DFT results

With r2SCAN+rVV10, we obtain for LaFeSi (space group P4/nmm) an energy of formation of -0.5 eV per atom.
With r²SCAN, we obtain for the (001) surface of Ag2SiS3 (space group P21/c) (ending in half a plane of Ag over 2 S, Ag, S, 2 Si, S, Ag, 2 S, 2 Ag and 2 S) a surface energy of 0.2 J/m².
Calculations on Gd2S3-type scandium oxide (space group #62) with GGA-PBEsol yield a mean electronic relative permittivity of 5.686 and a long-wavelength refractive index (mean over directions) of 2.385. In experiments on Sc2O3 (Ia-3), the electronic permittivity is 4 (square of refractive index) and the refractive index is 1.9943 (single crystal, at 589.3 nm, small-prism refractometry).
Calculations on MnVAs (space group #129) with r²SCAN yield a rms displacement along one axis at 298 K (V) of 0.076 Å, a rms displacement along one axis at 298 K (Mn) of 0.091 Å and a rms displacement along one axis at 298 K (As) of 0.076 Å.
With r²SCAN, we obtain for aluminum oxyfluoride (space group #62) a highest polar longitudinal frequency of 944 cm-1.
Calculations on tetragonal YSi2(101)/triclinic HfZrO4(110) [baddeleyite (110)] with r2SCAN+rVV10 yield a shortest distance across of 2.17 Å and an interface dipole of 0.10 eV.
With HSE, we obtain for the Al_Ca defect in Al2Ca3As4 (space group #15) (on the 4e position, fractional coordinates 0, 0.1, 0.25) a transition level above valence band (+1/0) of 0.95 eV, a transition level below conduction band (+1/0) of 0.78 eV, a transition level above valence band (0/-1) of 1.15 eV and a transition level below conduction band (0/-1) of 0.58 eV.
Calculations on SrFe3O(PO4)3 (space group P21/m) with HSE yield a computed band gap of 3.3 eV.
With r²SCAN, we obtain for GaPtCaBa (space group #38) a width of hyperbolic range of 0.00 eV and a mean interband ε2 from 800 to 2500 nm of 25.
With r²SCAN, we obtain for Si (space group P-31m) a bulk modulus of 79 GPa. Experimentally, Si (cubic diamond, Fd-3m) has a bulk modulus of 98 GPa (298 K).
Calculations on ordered AgTe0.5Se0.5 (space group #1) with r2SCAN+rVV10 yield a mean Bader basin volume (Ag) of 21.5 Å³, a mean Bader basin volume (Te) of 34.7 Å³ and a mean Bader basin volume (Se) of 26.3 Å³.
Calculations on the Co_Al defect in alumina (space group #33) (4a site at x = 0.18, y = 0.66, z = 0.01, growth conditions giving the lowest defect formation energy) with r2SCAN with HSE06 band edges yield a formation energy with Fermi level at valence band top (charge -1) of 3.83 eV and a formation energy with Fermi level at valence band top (charge -2) of 9.89 eV.
With r²SCAN, we obtain for BiNb6Ta (space group #200) a reflectance (450 nm) of 57 %, a reflectance (550 nm) of 58 %, a reflectance (633 nm) of 60 % and a reflectance (650 nm) of 61 %.
Calculations on SnTlCsSe3 (space group #12) with r2SCAN+rVV10 yield a mean Bader basin volume (Cs) of 38.9 Å³, a mean Bader basin volume (Tl) of 33.6 Å³, a mean Bader basin volume (Sn) of 20.8 Å³ and a mean Bader basin volume (Se) of 39.0 Å³.
With r2SCAN50, we obtain for lead sesquioxide (space group #14) (4 GPa) a computed smallest direct gap of 4.732 eV.
With r²SCAN, we obtain for HgRbFrF4 (space group #107) an energy above hull of 11 meV/atom, a density of 6.33 g/cm³ and a formation energy with spin-orbit coupling of -2.358 eV/atom.